DFT results

crystal & symmetry & functional & bulk modulus [GPa] & lab value \\
\hline
Zr3Ge2 & No. 127 & r²SCAN & 131 & - \\
K4Cu2SbBi & No. 38 & PET-OMAD-S (machine-learned potential) & 17 & - \\
B6As5Sb & No. 6 & PET-OMat-S (machine-learned potential) & 119 & - \\
Zr4NbGe3 & No. 140 & r²SCAN & 139 & - \\
PtTaNbS4Se2 & Cm & rVV10 & 45 & - \\
Be2ZnCdSe4 & No. 82 & PET-OMAD-S (machine-learned potential) & 65 & - \\
PdNi2Zn & No. 123 & GGA-PBEsol & 190 & - \\
Pt5Hg2AlSi7 & No. 160 & r²SCAN & 134 & - \\
IrSnS4 & P2/m & HSE06+D3(BJ) & 78 & - \\
MgTiIrTl & F-43m & LDA & 154 & - \\
NaFe5O8 & No. 165 & r²SCAN+U & 120 & - \\
ZnGeSe2 & R3m & r²SCAN+rVV10 & 48 & - \\
SrCa2Zn2 & No. 139 & HSE06 & 24 & - \\
Y4Pd3Ga & Pmm2 & r²SCAN & 83 & - \\
AlB2-type zirconium diboride & - & vdW-DF3-opt2 & 245 & bulk modulus 218 GPa \\
CaBiAuSe3 & No. 11 & r²SCAN+rVV10 & 52 & - \\
W4PdGaS8 & No. 216 & r²SCAN & 129 & - \\
rock salt ytterbium monosulfide & - & revTPSS & 73 & bulk modulus 72 GPa \\
strontium pyrotantalate & No. 36 & r²SCAN+rVV10 & 117 & - \\
HfCoGa & No. 189 & r²SCAN & 156 & - \\
AuRhS2 & R-3m & r²SCAN & 116 & - \\
MgSi & P21/m & r²SCAN & 65 & - \\
TaVCo2 & No. 123 & r²SCAN & 208 & - \\
tin monosulfide & No. 2 & r²SCAN+rVV10 & 21 & SnS (Pnma): bulk modulus 38.68 GPa (polycrystal, 97% dense, ultrasonic speeds) \\